BaCaGe (space group Pnma) by HSE -> computed band gap 0.67 eV
Ge2Te3 (space group Cc) by HSE -> computed band gap 0.20 eV
SrLaNaSSe2 (space group Cmcm) by B1WC -> computed band gap 2.64 eV
SrCuIn3 (space group I4mm) by HSE -> computed band gap 0.00 eV
Al10As4S9 (space group R3) by HSE -> computed band gap 3.05 eV
Zr3NiIr2InGa2 (space group Amm2) by r²SCAN -> computed band gap 0.00 eV
sulvanite Cu3VS4 (space group P-43m) by HSE -> computed band gap 2.03 eV [expt.: band gap 1.3 eV (infrared absorption edge)]
NaLiZnO2(100) slab (space group C2/m), 10.5 Å thick film by HISS -> computed band gap 4.18 eV
MgHgGe2P4 (space group I-4) by HSE -> computed band gap 1.83 eV
NdCrTeO6 (space group P-31c) by HSE (remark: 4f levels left out) -> computed band gap 4.46 eV
Ba3Sc4O9 (space group R-3), biaxial ε∥ = +4.5%, (11-20) plane by HSE -> computed band gap 4.76 eV
CaC3H3Br2 (space group P-3) by an optimally tuned hybrid with spin-orbit coupling -> computed band gap 4.65 eV
MnFe4Ga3 (space group I4/mmm) by r²SCAN -> computed band gap 0.00 eV
Y2Ni3Cu (space group P63/mmc) by r²SCAN -> computed band gap 0.00 eV
Pt4AgTiCu4 (space group Pmmm), biaxial ε∥ = -4.5%, (100) plane by r²SCAN -> computed band gap 0.00 eV
Zn2Te3O8 (space group C2/c) by HSE -> computed band gap 4.75 eV [expt.: band gap 3.75 eV (single crystal, optical absorption)]
Mg(HSO4)2 (space group P21/c) by GW (G0W0 from r2SCAN) -> computed band gap 10.02 eV
Ag12Al5In (space group P-62m) by HISS -> computed band gap 0.00 eV
Cu3NS4 (space group I-42m) by DFT-LDA -> computed band gap 0.00 eV
Nb3Au(110) slab (space group P4/mmm), 9.5 Å thick film by v2-sregTM -> computed band gap 0.00 eV [expt.: bulk Nb3Au (A15, Pm-3n): band gap 0 eV (a metal, no gap)]
SrPdAuZn (space group R3m) by r²SCAN -> computed band gap 0.00 eV
Ga2SSe2 (space group Imm2), +2% biaxial strain in the (001) plane by r²SCAN -> computed band gap 1.73 eV
Cs2La2CeO6 (space group C2/m) by HSE -> computed band gap 4.29 eV
BaIr2Cu (space group R3m) by HSE12s+SOC -> computed band gap 0.00 eV